{"formula": "Ge2SiC", "sg": "#115", "case": "-3% uniaxial strain along [001]", "xc": "DFT-LDA", "D(E) averaged from about 0.2 eV below to about 0.2 eV above E_F [states/eV per atom]": 0.053}
{"formula": "MnFeF5", "sg": "#15", "case": "transition: Curie", "xc": "r2SCAN+U fit to orders", "Curie–Weiss temperature Θ_CW from exchange parameters fitted to magnetic orderings [K]": -440}
{"formula": "diamond (carbon)", "case": "at 12 GPa", "measured": "C (diamond, Fd-3m) at ambient pressure: smallest direct gap = 7.4 eV (298 K)", "xc": "GW (G₀W₀@PBE)", "computed lowest direct bandgap [eV]": 7.461}
{"formula": "silver niobate", "sg": "#12", "measured": "AgNbO3 (Pbcm): optical gap = 2.8 eV (roughly, at an unstated temperature, by optical absorption, on a polycrystal)", "xc": "HSE06 hybrid DFT", "computed direct gap E_g^dir [eV]": 3.33}
{"formula": "AgLa2MnO6", "sg": "#14", "xc": "DFT (PBE)", "theoretical density [g/cm³]": 6.72, "energy above the convex hull of competing phases [meV atom⁻¹]": 83, "cohesive energy per atom [eV atom⁻¹]": 5.62}
{"formula": "Li2MgSi", "sg": "F-43m", "xc": "HSE06 hybrid DFT", "computed band gap [eV]": 0.45}
{"formula": "thallium bismuth sulfide", "sg": "#166", "measured": "volume = 26.59 Å³/atom (295 K, diffraction)", "xc": "DFT (PBEsol)", "volume per atom [Å^3/atom]": 26.1}
{"formula": "wurtzite boron phosphide", "sg": "#186", "xc": "WC", "directional harmonic mean hole mass ⟨1/m_h*⟩⁻¹ [m0]": 0.365}
{"formula": "LiCuO2", "sg": "#12", "xc": "DFT (PBEsol)", "remark": "without LO-TO splitting", "maximum zone-center phonon frequency (no LO-TO splitting) [cm-1]": 652}
{"formula": "B2 RhIn", "xc": "DFT (PBE)", "D(E) averaged from about 0.2 eV below to about 0.2 eV above E_F [states/eV per atom]": 0.575, "ħω_p (directional average) [eV]": 4.816, "direction-averaged ρλ [10⁻¹⁶ Ω m²]": 12.14}
{"formula": "KIr2Sb2", "sg": "#139", "xc": "r2SCAN+rVV10", "volume per atom [Å^3/atom]": 24.7}
{"formula": "KYGe4", "sg": "#164", "xc": "r2SCAN meta-GGA", "enthalpy of formation [eV atom⁻¹]": -0.43}
{"formula": "antimonselite (antimony selenide)", "case": "2D sheet, 2 layers", "measured": "bulk Sb2Se3 (orthorhombic, Pnma): smallest direct gap = 1.17 eV (298 K)", "xc": "PBE0@PBE", "computed lowest direct bandgap [eV]": 1.995}
{"formula": "Nd8Ti8O19Se9", "sg": "#6", "xc": "r2SCAN meta-GGA", "theoretical density [g/cm³]": 5.66}
{"formula": "Fe2NiPt", "sg": "#123", "xc": "r2SCAN with spin-orbit coupling, self-consistent", "MCA constant K from self-consistent r2SCAN calculations [MJ/m³]": 5.40, "magnetocrystalline anisotropy energy (MAE) per magnetic atom from self-consistent r²SCAN calculations [meV]": 0.572}
{"formula": "arsenic", "sg": "#65", "measured": "As (R-3m): cohesive energy = 302 kJ/mol (atomisation enthalpy); As (trigonal, R-3m): density = 5.7 g/cm³ (298 K)", "xc": "DFT (PBE)", "theoretical density [g/cm³]": 5.72, "energy above the convex hull of competing phases [meV atom⁻¹]": 147, "cohesive energy per atom [eV atom⁻¹]": 2.82, "DOS at E_F [per eV per atom]": 0.47}
{"formula": "löllingite-type ruthenium diarsenide", "measured": "density = 8.364 g/cm³ (loellingite, 298 K), a = 5.428, b = 6.183, c = 2.969 Å (diffraction, on the paper's own axes)", "xc": "DFT (PBEsol)", "theoretical density [g/cm³]": 8.380, "nearest-neighbor distance averaged over all atoms [Å]": 2.434, "lattice parameter a [Å]": 5.431, "unit-cell edge length b [Å]": 6.171, "cell parameter along the c axis [Å]": 2.967, "average distance from the Ru site to its 6 nearest neighbors [Å]": 2.457}
{"formula": "YNiSb", "sg": "F-43m", "xc": "HSE06 hybrid DFT", "computed band gap [eV]": 0.45}
{"formula": "trigonal cesium antimony chloride", "sg": "#164", "measured": "optical gap = 3.09 eV (powder)", "xc": "r2SCAN+rVV10", "computed band gap [eV]": 2.44}
{"formula": "AuCu2", "sg": "#164", "case": "(11-20) face, 5.4 Å film", "xc": "DFT-LDA", "nearest-neighbor distance averaged over all atoms [Å]": 2.418, "film thickness measured between the outermost atomic centers [Å]": 4.145, "minimum nearest-neighbour distance [Å]": 2.347}
{"formula": "KBaPdAs", "sg": "#62", "xc": "HSE06 hybrid DFT", "computed direct gap E_g^dir [eV]": 0.75}
{"formula": "YMgB6", "sg": "Cmmm", "xc": "r2SCAN meta-GGA", "incompressibility [GPa]": 147}
{"formula": "LiZn4GaO6", "sg": "C222", "xc": "HSE06 hybrid DFT", "computed band gap [eV]": 3.12}
{"formula": "K2Li2TiS4", "sg": "#132", "xc": "HSEsol", "magnetic moment per atom [μ_B/atom]": 0.00}